Computed values

Calculations on tetragonal thallium cadmium tin telluride Tl2CdSnTe4 (space group I-42m) with r2SCAN+rVV10 and r2SCAN yield a frequency ω of the strongest infrared-active mode of 133 cm^-1, an intensity of the strongest IR band of 380 km/mol, an infrared intensity sum of 1172 km/mol and a highest polar longitudinal optical phonon frequency of 194 cm^-1.
Calculations on monoclinic Sc3Pd2Au2 intermetallic (space group C2/m) with DFT-r2SCAN yield a ρλ along the worst axis of 21.1 ×10⁻¹⁶ Ω m².
Calculations on Va_Zn in tetragonal ZnBeGe2N4 (space group I-4) with DFT-HSE06 yield a (0/-) level relative to the valence band maximum of 1.15 eV, a (0/-) level's depth below the conduction band minimum of 2.68 eV, a (-/2-) level relative to the valence band maximum of 1.62 eV and a (-/2-) level's depth below the conduction band minimum of 2.20 eV.
Calculations on ZnReN3 (space group R3c) with DFT-r2SCAN yield a net magnetic moment μ of 0.00 μB/atom.
Calculations on monoclinic hafnium titanium nickel arsenide HfTi2Ni4As4 (space group Pm) with HSE06 + SOC yield an equilibrium electron-hole pair density of the undoped crystal at room temperature of 2.5e+20 cm⁻³, an equilibrium electron-hole pair density of the undoped crystal at 600 K of 3.3e+20 cm⁻³ and an equilibrium electron-hole pair density of the undoped crystal at 900 K of 4.8e+20 cm⁻³.
Calculations on Sc3Zn3N (space group Fd-3m) with DFT-r2SCAN yield a (1/ρ)(dρ/dT) at room temperature of 0.40 % per K, a specific electrical resistance at 77 K of 9.8 micro-ohm cm, a lowest 8 nm nanowire resistivity among the three axes at room temperature of 140 micro-ohm cm, an electronic mean free path λ at room temperature weighted by contribution to the current of 4.6 nm, a Drude scattering time τ at room temperature of 19 fs and a Wiedemann–Franz estimate of κe at room temperature of 7.5 W m-1 K-1.
With HSE06 + SOC, we obtain for electrons in PtSi3As2 (space group P1) a highest power factor normalised by the relaxation time at room temperature of 13 ×10¹⁰ W/(m K² s), a highest power factor normalised by the relaxation time at 600 K of 37 ×10¹⁰ W/(m K² s) and a highest power factor normalised by the relaxation time at 900 K of 58 ×10¹⁰ W/(m K² s).
With r2SCAN+rVV10, we obtain for hexagonal Rb3Ti3P7S25 (space group P63) an effective mass of holes in the a–b plane of 42 m_0 and a hole effective mass along the c axis of 1.4 m_0.
With DFT-HSE06, we obtain for rhombohedral TlBiSeS (space group R3m) a calculated band gap Eg of 0.67 eV. In experiments on TlBiSeS (trigonal layered, hexagonal setting, S/Se disordered, R-3m), the band gap is 0.03 eV (2 K, infrared magneto-transmission).
With DFT-r2SCAN, we obtain for monoclinic potassium yttrium neptunium oxide K2Y2NpO6 (space group C2/m) a convex hull distance ΔE_hull of 53 meV atom⁻¹, a cohesion energy of 6.00 eV per atom, a ρ of 4.97 g/cc and a formation energy per atom including spin-orbit coupling of -3.146 eV per atom.
Calculations on monoclinic rubidium neptunium oxide Rb5NpO6 (space group C2/m) with DFT-r2SCAN yield a convex hull distance ΔE_hull of 0.0 meV atom⁻¹, a cohesion energy of 4.26 eV per atom, a ρ of 5.14 g/cc and a formation energy per atom including spin-orbit coupling of -2.196 eV per atom.
With r2SCAN+rVV10, we obtain for monoclinic Y4Te5Se (space group C2/m) a C_abs/V of a small sphere in water (400–700 nm) of 9.4 μm²/μm³ and a C_abs/V of a small sphere in water (700–1350 nm) of 0.11 μm²/μm³.
With r2SCAN+rVV10, we obtain for tetragonal magnesium gallium telluride MgGa2Te4 (space group P-42m) (at 300 K) a median group speed of heat-carrying modes in the direction of best heat conduction of 1.3 km s⁻¹ and a median lifetime of heat-carrying phonons along the direction of highest thermal conductivity of 29 ps.
Calculations on tetragonal erbium silver telluride ErAgTe2 (space group P-421m) with r2SCAN+rVV10 and r2SCAN (remark: signs depend on the cell's orientation) yield a d14 coefficient of -3.5 pC/N and a d36 coefficient of -13.8 pC/N.
Calculations on amorphous Nb50Ti50 oxide with r2SCAN+rVV10 (remark: a learned potential made the glass) yield a harmonic specific heat at 500 K of 0.669 J/(g K) and a harmonic specific heat at 600 K of 0.695 J/(g K).
Calculations on copper(111)/anti-CdI2-type tantalum hemicarbide (01−12) with r2SCAN+rVV10 yield a work of separation (WoS) of 3.44 J/m², a Wad (capped at 2γ_metal) of 3.44 J/m², an equilibrium wetting angle θeq of 31.3 deg and an interlayer distance at the interface of 1.80 Å.
Calculations on the (111) facet of orthorhombic SiSe2 (space group Pna21) with DFT-r2SCAN yield a γ_surf of 0.56 J/m².
With DFT-r2SCAN, we obtain for tetragonal Ag2HgGeS4 (space group I-4) a lowest Γ-point phonon frequency excluding acoustic modes (imaginary reported as negative) of 16.93 cm^-1.
Calculations on tetragonal strontium palladium gallium silicide Sr2Pd4GaSi3 (space group P-4m2) with DFT-r2SCAN yield a Sr 4d partial density of states at the Fermi level per eV per Sr atom of 0.49, a Pd 4d partial density of states at the Fermi level per eV per Pd atom of 0.26, a Ga 4s partial density of states at the Fermi level per eV per Ga atom of 0.045, a Ga 4p partial density of states at the Fermi level per eV per Ga atom of 0.54 and a Si 3p partial density of states at the Fermi level per eV per Si atom of 0.57.
With rVV10, we obtain for tetragonal Ca2CoO3Br (space group P4/nmm) (remark: doubtful: the gap is so narrow that the bands may be crossed or inverted) a calculated Eg^dir of 0.257 eV.
Calculations on neutral Va_Si in orthorhombic Ba3SiI2 (space group Fddd) (Si-rich) with r2SCAN+rVV10 yield a formation energy of 1.40 eV.
With DFT-r2SCAN, we obtain for Li2HoSbS4 (space group P2/m) a V/N of 20.3 A^3/atom.
With HSE06 + SOC, we obtain for holes in low cristobalite (SiO2) a highest power factor normalised by the relaxation time at room temperature of 13 ×10¹⁰ W/(m K² s), a highest power factor normalised by the relaxation time at 600 K of 34 ×10¹⁰ W/(m K² s) and a highest power factor normalised by the relaxation time at 900 K of 44 ×10¹⁰ W/(m K² s).
Calculations on monoclinic rubidium strontium zinc sulfide Rb2SrZn2S4 (space group C2/m) with r2SCAN+rVV10 yield a convex hull distance ΔE_hull of 22 meV atom⁻¹, a cohesion energy of 3.61 eV per atom and a ρ of 3.68 g/cc.